At the r2SCAN level, AgF<sub>2</sub> (silver fluoride) (P4<sub>1</sub>2<sub>1</sub>2, #92) shows a maximum altermagnetic spin splitting of 0.20 eV, a mean altermagnetic band splitting of 0.063 eV and an energy of the lowest non-altermagnetic order relative to the lowest altermagnetic order of 4.2 meV per magnetic atom.
According to r²SCAN+rVV10, As2 S6 Ti3 (R-3m, #166) has an E<sub>form</sub> of -1.23 eV/atom.
According to PET-OMAD-S (machine-learned potential), NbVFe2Sb2 (P-4m2) has a bulk modulus of 179 GPa.
According to PBEsol, GaAlP<sub>2</sub> (gallium aluminum phosphide) (P-4m2, #115) (in the GaAlAs<sub>2</sub> lattice) has a lowest zone-centre optic mode frequency (negative when imaginary) of 130.4 1/cm and a mean high-frequency relative permittivity of 10.24.
According to LDA, the K-Au-Zn compound KAuZn<sub>2</sub> (R-3m, #166) has a calculated density of 6.36 g cm⁻³ and a total DOS at the Fermi energy of 0.32 per eV per atom.
At the PBEsol level, the Au-Ag compound AuAg (P4/mmm, #123) (remark: without LO-TO splitting) shows a maximum zone-center phonon frequency (no LO-TO splitting) of 166 1/cm.
At the PBEsol level, NbW2 (I4/mmm) shows a mean density of states in a window of roughly ±0.2 eV centred on E<sub>F</sub> of 0.397 states/eV per atom, a mean Fermi velocity ⟨v<sub>F</sub>⟩ of 8.284 10⁵ m/s, a modulus of rigidity (Hill average) of 123.0 GPa, an aggregate Young's modulus Y (VRH) of 321.1 GPa, an elastic stiffness coefficient c<sub>11</sub> of 472.6 GPa and an elastic stiffness coefficient c<sub>12</sub> of 179.6 GPa.
According to r2SCAN, rock-salt BaS ((111) in-plane biaxial strain of +0.75%) has a hole effective mass m<sub>h</sub>* harmonically averaged over directions of 0.628 mₑ, an E<sub>strained</sub> − E<sub>unstrained</sub> of 0.747 meV per atom and a half-trace of the in-plane stress tensor (compression negative) of 0.543 GPa.
At the PBEsol level, MgZnSe<sub>2</sub> (magnesium zinc selenide) (R-3m, #166) (under +3.38% shear between [11-20] and [0001]) (remark: doubtful) shows an effective mass of electrons of 0.34 mₑ.
At the PBE level, RbCr<sub>2</sub>O<sub>4</sub> (rubidium chromium oxide) (P2<sub>1</sub>/m, #11) shows a magnetic moment per atom of 0.71 Bohr magnetons per atom.
According to r²SCAN+U, Li<sub>2</sub>CoFe<sub>3</sub>O<sub>6</sub> (lithium cobalt iron oxide) (C2, #5) has a calculated density of 4.97 g cm⁻³ and a formation energy with respect to competing phases of 42 meV per atom.
According to r²SCAN+rVV10, Cl1 Fe1 O1 (Pca2<sub>1</sub>, #29) has a calculated density of 2.99 g cm⁻³, a formation energy with respect to competing phases of 80 meV per atom and a cohesive energy of 4.42 eV/atom. In the lab, Cl1 Fe1 O1 (Pmmn) shows a density of 3.606 g/cm³ (single crystal, X-ray density).
At the r²SCAN+rVV10 level, Pb<sub>2</sub>LaF<sub>7</sub> (lead lanthanum fluoride) (I4/mmm, #139) shows a magnetic moment per atom of 0.00 Bohr magnetons per atom.
At the r²SCAN+rVV10 level, SbCl5 (P63/mmc) shows a main component V<sub>zz</sub> of the chlorine EFG tensor of 29.17 10²¹ V/m², a chlorine quadrupole asymmetry parameter of 0.22, a ³⁵Cl nuclear quadrupole resonance frequency of 29.04 MHz and a C<sub>Q</sub>(³⁵Cl) of 57.62 MHz.
At the r²SCAN+rVV10 level, Bi<sub>2</sub>SnTe<sub>4</sub> (bismuth tin telluride) (R-3m, #166) shows a calculated density of 7.29 g cm⁻³, a formation energy with respect to competing phases of 0 meV per atom and a cohesive energy of 2.93 eV/atom. As measured, Bi2SnTe4 (R-3m) has a density of 7.49 g/cm³ (trigonal, calculated from lattice parameters).
According to PBEsol, half-Heusler TiCoSb (F-43m) (+2.4% biaxial strain in the (001) plane, other dimensions held) has a computed lowest direct bandgap of 1.649 eV.
According to r²SCAN+D4, Cl7 H1 N1 Si1 (P1, #1) has a magnetic moment per atom of 0.00 Bohr magnetons per atom.
According to PW91, defect chalcopyrite CdAl2S4 (I-4) has a computed lowest direct bandgap of 2.994 eV. Experiment gives CdAl2S4 (I-4) a band gap of 3.82 eV (single crystal, 295 K, transmittance and reflectance).
At the PBEsol level, ThNF (P4/nmm) (temperature: 300) shows a κ<sub>L</sub> in the highest-conductivity direction (BTE, PBEsol, 300 K) of 9.10 W/mK, a phonon thermal conductivity κ<sub>ph</sub> in the direction of poorest heat conduction at 300 K calculated with PBEsol of 3.43 W/mK, a PBEsol lattice thermal conductivity anisotropy κ<sub>max</sub>/κ<sub>min</sub> at 300 K of 2.6, a directionally averaged isotopically pure lattice thermal conductivity κ<sub>lat</sub> at 300 K from the Boltzmann transport equation with the PBEsol functional of 7.22 W/mK, an average fractional linewidth Γ/ω at T = 300 K from the phonon BTE with PBEsol force constants of 2.4 % and a fraction of lattice thermal conductivity due to wave-like tunneling at 300 K from the Boltzmann transport equation with PBEsol of 4 %.
According to r²SCAN with spin-orbit coupling, PbHf<sub>2</sub>O<sub>5</sub> (lead hafnium oxide) (Amm2, #38) has a Rashba spin-orbit coupling strength at the top of the valence band in r2SCAN of 0.16 eV Å and a r2SCAN VBM valley splitting of 0.000 meV.
At the PW91 level, Pt (Fm-3m, #225) (-2.4% strain applied along the [110] axis) shows a cell volume per atom of 15.6 A^3/atom. As measured, unstrained Pt (Fm-3m) has a volume of 15.09 Å³/atom (diffraction).
According to r²SCAN+rVV10, MoSe (molybdenum selenide) (P6<sub>3</sub>/m, #176) has a magnetic moment per atom of 0.00 Bohr magnetons per atom.
According to r²SCAN+rVV10, K4BeAs2 (R-3m) has a magnetic moment per atom of 0.00 Bohr magnetons per atom.
According to PBEsol, CdZnS2 (P-4m2) (remark: without LO-TO splitting) has a maximum zone-center phonon frequency (no LO-TO splitting) of 307 1/cm.